First-principles data

According to r²SCAN, RuRhPd2 in R3m has a principal EFG component V_zz at the Ru site of 3.06 ×10²¹ V/m², an asymmetry parameter of the electric field gradient at Ru of 0.00, an abs(C_Q) for Ru of 34.1 MHz, a max. NQR freq. (Ru) of 10.2 MHz, a principal EFG component V_zz at the Rh site of 3.69 ×10²¹ V/m² and an asymmetry parameter of the electric field gradient at Rh of 0.00.
According to r²SCAN+SOC, electrons in the conduction band of tetragonal Ti3Pt4Sb4 in I-42m (remark: The undoped crystal's own electrons and holes change the coefficient by 10 μV/K or more up to 10¹⁹ per cm³ at 900 K, and the second set's often at heavier doping and lower temperature too. Those values hang on the gap, and on giving electrons and holes the same relaxation time. HSE06 gives these bands a gap of 1.37 eV) has a Seebeck coefficient at room temperature and a carrier concentration of 1e+18 cm⁻³ of -496 μV K⁻¹, a Seebeck coefficient at room temperature and a carrier concentration of 1e+19 cm⁻³ of -301 μV K⁻¹, a Seebeck coefficient at room temperature and a carrier concentration of 1e+20 cm⁻³ of -137 μV K⁻¹ and a Seebeck coefficient at room temperature and a carrier concentration of 1e+21 cm⁻³ of -75 μV K⁻¹.
At the r²SCAN+rVV10 level, triclinic C8H5BrO4 in P-1 shows an electron DOS effective mass of 6.8 m_0, an effective density of states for electrons at room temperature of 4.4e+20 cm^-3, an energy distance from the lowest conduction band to the next of 0.06 eV, an effective mass of holes of 6.0 m_0, a hole DOS effective mass of 8.3 m_0 and a VB effective density of states at room temperature of 6e+20 cm^-3.
At the r²SCAN level, monoclinic CuTa2(P2O7)3 in P21/c shows a net magnetic moment μ of 0.03 μ_B/atom.
At the r²SCAN+rVV10 level, monoclinic Rb2Pu2TiSe6 in C2/m shows a distance to the convex hull of 48 meV per atom, a cohesive energy of 4.38 eV atom⁻¹, a mass per unit volume of 5.68 g cm⁻³ and a heat of formation with spin-orbit effects included of -1.620 eV atom⁻¹.
According to r²SCAN, monoclinic CaAg2Ge in Cm has a bare plasma frequency ω_pl of 3.17 eV, a √⟨v_F²⟩ of 4.88 ×10⁵ m/s, a product of electrical resistivity ρ and carrier mean free path λ of 25.7 ×10⁻¹⁶ Ω m², a smallest principal plasma frequency of 2.51 eV, a maximum plasma frequency of 4.06 eV and a resistivity–mean free path product along the best axis of 16.3 ×10⁻¹⁶ Ω m².
At the GGA-PBEsol level, rhombohedral CdZn4Se2Te3 in R3m (+1% axial strain in the [1-100] direction) (remark: without LO-TO splitting) shows a maximum zone-center phonon frequency (no LO-TO splitting) of 222 1/cm.
According to r²SCAN, LiGaS2 in Pna21 (at 300 K) has a 50% thermal conductivity accumulation frequency at 100 nm grain size of 70 1/cm and a 90% thermal conductivity accumulation frequency at 100 nm grain size of 137 1/cm.
According to r²SCAN+rVV10, the (01-2) surface of C14H8N2O6U in P-1 (ending in O over H) has an E_surf of 0.12 J/m^2.
According to MACE-MPA-0 (machine-learned potential), tetragonal tantalum arsenide (TaAs) in I41md (shear strain of +3% between the [001] and [110] directions) (remark: without LO-TO splitting) has a maximum zone-center phonon frequency (no LO-TO splitting) of 259 1/cm. Experiment gives unstrained TaAs (non-centrosymmetric body-centred tetragonal, I41md) a highest zone-centre phonon of 260.9 cm⁻¹ (single crystal, 300 K, polarized Raman scattering).
At the r²SCAN level, monoclinic La3YN4 in P2/c (remark: has imaginary modes; without LO-TO splitting) shows a maximum zone-center phonon frequency (no LO-TO splitting) of 508 1/cm.
At the r²SCAN+U level, rhombohedral Cs2UBr6Cl in R-3 shows an ab-plane effective electron mass of 5.7 m_0 and an electron effective mass along c of 8.9 m_0.